DFT results

## PdCu5Au2 [I4/mmm]
r²SCAN results
E_hull: 10 meV atom⁻¹
E_coh: 3.88 eV/atom
total density of states (TDOS) at E_F: 0.26 per eV per atom
bare electronic specific heat coefficient γ: 4.96 mJ/(mol K²)
D_calc: 12.61 g/cm³
spin-orbit-corrected formation energy per atom: -0.093 eV/atom

## Pd2CaSr7O12 [R32]
r²SCAN results
entropy of lattice vibrations at 50 K: 31 J/(mol K)
entropy of lattice vibrations at 100 K: 130 J/(mol K)
entropy of lattice vibrations at 200 K: 337 J/(mol K)
entropy of lattice vibrations at 298 K: 506 J/(mol K)
entropy of lattice vibrations at 600 K: 851 J/(mol K)
entropy of lattice vibrations at 1000 K: 1124 J/(mol K)

## Mo2C [R-3m]
PBEsol+DMFT results
electronic specific heat coefficient: 4.134 mJ/(mol K²)
measured: Mo2C (Pbcn): Sommerfeld coefficient 5.61 mJ/(mol K²) (at a low temperature, from the heat capacity, on a polycrystal)

## Ba3ErRu2O9 [P63/mmc]
r²SCAN results
heat capacity at constant volume (50 K): 74 J/(mol K)
heat capacity at constant volume (100 K): 159 J/(mol K)
heat capacity at constant volume (200 K): 258 J/(mol K)
heat capacity at constant volume (298 K): 306 J/(mol K)
heat capacity at constant volume (600 K): 354 J/(mol K)
heat capacity at constant volume (1000 K): 366 J/(mol K)

## HfNiSi [P4/nmm]
PBEsol+DMFT results
electronic specific heat coefficient: 4.002 mJ/(mol K²)

## sinoite (Si2ON2)
r2SCAN, quasi-harmonic to first order, at constant pressure, with the electrons' part, if any results
heat capacity at constant pressure at 300 K (r2SCAN): 68.0 J/(mol K)

## CuLiO2 [P21/c]
r2SCAN+U+rVV10, harmonic results
S_vib (298 K, r2SCAN+U): 66.4 J/(mol K)
lowest vibrational frequency among modes that double the unit cell (r2SCAN with Hubbard U, negative for an unstable mode): 90 cm^-1
upper limit over lower limit of the lowest-frequency gap in the r2SCAN+U phonon spectrum (set to 1 without a gap): 1.09
r2SCAN+U wavenumber of the highest optical mode at Γ excluding the non-analytical term: 643 cm^-1
largest imaginary phonon frequency (r2SCAN+U, reported as negative, 0 if none): 0 cm^-1
lowest optical phonon frequency at Γ from r2SCAN+U (negative if imaginary): 142 cm^-1

## Y2Fe3Ge5 [Ibam]
r²SCAN results
E_hull: 63 meV atom⁻¹
E_coh: 4.56 eV/atom
total density of states (TDOS) at E_F: 0.40 per eV per atom
bare electronic specific heat coefficient γ: 9.4 mJ/(mol K²)
D_calc: 7.08 g/cm³